Q: What does DFT (r2SCAN) give for ScPt2Sn (Fm-3m)?
A: The density is 12.93 g/cc, the mean nearest-neighbor separation is 2.848 Å, the length of lattice vector a is 6.577 Å and the avg. NN distance at the Sn site (8 neighbors) is 2.848 Å.
As measured, ScPt2Sn (Fm-3m) has a = 6.514 Å (diffraction).

Q: What does r2SCAN+rVV10 give for Cs2RbIrCl6 (cesium rubidium iridium chloride) (Cmmm)?
A: The density is 3.92 g/cc and the cohesive energy is 3.48 eV atom⁻¹.

Q: What does DFT (r2SCAN) give for K2LiBi intermetallic (P6/mmm)?
A: The density is 2.61 g/cc, the ΔE vs. competing phases is 101 meV per atom and the cohesive energy is 1.85 eV atom⁻¹.

Task: estimate the DFT (r2SCAN) result for Na2ZrGe2O7 (P-1).
Answer: density 4.06 g/cc and cohesive energy 5.34 eV atom⁻¹

Task: estimate the r2SCAN+rVV10 result for SrTe2I (Cmcm).
Answer: density 5.72 g/cc, ΔE vs. competing phases 35 meV per atom, cohesive energy 3.31 eV atom⁻¹ and DOS at the Fermi level 0.17 per eV per atom

Task: estimate the DFT (r2SCAN) result for GaSn2TaO8 (gallium tin tantalum oxide) (P2).
Answer: density 7.57 g/cc, ΔE vs. competing phases 33 meV per atom and cohesive energy 5.58 eV atom⁻¹

Task: estimate the DFT-PBE result for Y2Mo3Al (P63/mmc).
Answer: density 6.89 g/cc, ΔE vs. competing phases 79 meV per atom, cohesive energy 5.20 eV atom⁻¹ and DOS at the Fermi level 1.16 per eV per atom

Task: estimate the DFT (r2SCAN) result for Mg3LiS3Cl (P4/mmm).
Answer: density 2.51 g/cc and ΔE vs. competing phases 23 meV per atom

Task: estimate the DFT (r2SCAN) result for CdCO3 (cadmium carbonate) (P-62c).
Answer: density 4.84 g/cc, ΔE vs. competing phases 60 meV per atom and cohesive energy 4.89 eV atom⁻¹
As measured, CdCO3 (otavite, R-3c) has a density of 5.03 g/cm³.

Task: estimate the DFT (r2SCAN) result for PdCrO2 (R-3m).
Answer: density 7.08 g/cc, ΔE vs. competing phases -23 meV per atom, cohesive energy 5.01 eV atom⁻¹ and DOS at the Fermi level 0.13 per eV per atom

Task: estimate the DFT (r2SCAN) result for K3CuMo2O8 (potassium copper molybdenum oxide) (C2/c).
Answer: density 3.56 g/cc, ΔE vs. competing phases 52 meV per atom and cohesive energy 4.90 eV atom⁻¹

Task: estimate the DFT (r2SCAN) result for Mn2SiO4 (manganese orthosilicate) (Pnma).
Answer: density 4.17 g/cc, ΔE vs. competing phases -14 meV per atom and cohesive energy 5.63 eV atom⁻¹
Measurements on Mn2SiO4 (Pnma) find a density of 4.1545 g/cm³ (tephroite (olivine type), 298 K, X-ray density, X-ray diffraction).

Q: What does DFT-PBEsol give for Pd3W3SiGe2 (P-6)?
A: The density is 13.05 g/cc, the mean nearest-neighbor separation is 2.460 Å, the length of lattice vector a is 6.231 Å, the c-axis lattice parameter is 3.953 Å, the average distance from Ge to its 3 nearest neighbors is 2.449 Å and the average distance from Si to its 3 nearest neighbors is 2.350 Å.

Task: estimate the DFT (r2SCAN) result for Th6ZrAu3 intermetallic (P63mc) (no spin).
Answer: density 12.07 g/cc, cohesive energy 5.52 eV atom⁻¹ and DOS at the Fermi level 1.056 per eV per atom

Q: What does DFT (r2SCAN) give for Ag3NbS4 (silver niobium sulfide) (P-43m)?
A: The density is 4.08 g/cc, the ΔE vs. competing phases is -20 meV per atom and the cohesive energy is 3.92 eV atom⁻¹.

Q: What does r2SCAN+D4 give for AuCl2 (C2/c) (no spin)?
A: The density is 5.38 g/cc.
When AuCl2 (phase not stated) is measured, the density is 5.1 g/cm³ (288 to 298 K).

Task: estimate the r2SCAN+U result for WMoF6 (tungsten molybdenum fluoride) (Fm-3m).
Answer: density 4.67 g/cc

Q: What does r2SCAN+rVV10 give for Mn5Fe2S8 (manganese iron sulfide) (I-4m2)?
A: The density is 3.44 g/cc, the ΔE vs. competing phases is 42 meV per atom and the cohesive energy is 4.33 eV atom⁻¹.

Q: What does r2SCAN+rVV10 give for CuAgIBr (R3m)?
A: The density is 6.15 g/cc, the ΔE vs. competing phases is 28 meV per atom and the cohesive energy is 2.85 eV atom⁻¹.

Task: estimate the DFT-PBEsol result for HfN (P63/mmc).
Answer: density 14.00 g/cc and DOS at the Fermi level 0.32 per eV per atom
As measured, HfN (cubic, Fm-3m) has a density of 13.8 g/cm³ (298 K).

Task: estimate the DFT-PBEsol result for B2 cobalt aluminide (Pm-3m) (+1.5% uniaxial strain along [110]).
Answer: density 6.290 g/cc, mean nearest-neighbor separation 2.439 Å, minimum first-shell distance around Co 2.439 Å, maximum first-shell bond length around cobalt 2.465 Å and mean strain normal to the load axis -0.310 %
Measurements on unstrained CoAl (cubic, Pm-3m) find a density of 6.04 g/cm³ (theoretical density).

Q: What does DFT-PBEsol give for TaWMoAs3 (tantalum tungsten molybdenum arsenide) (P3m1)?
A: The density is 11.69 g/cc, the mean nearest-neighbor separation is 2.549 Å, the length of lattice vector a is 3.331 Å, the c-axis lattice parameter is 10.14 Å and the avg. NN distance at the As site (6 neighbors) is 2.560 Å.

Q: What does r2SCAN+rVV10 give for SnIr2S3 (tin iridium sulfide) (P21)?
A: The density is 9.79 g/cc, the ΔE vs. competing phases is 117 meV per atom, the cohesive energy is 5.07 eV atom⁻¹ and the DOS at the Fermi level is 0.20 per eV per atom.

Q: What does DFT-PBEsol give for ZrMo intermetallic (Pm-3m)?
A: The density is 8.655 g/cc, the mean nearest-neighbor separation is 2.857 Å, the length of lattice vector a is 3.299 Å and the avg. NN distance at the Zr site (8 neighbors) is 2.857 Å.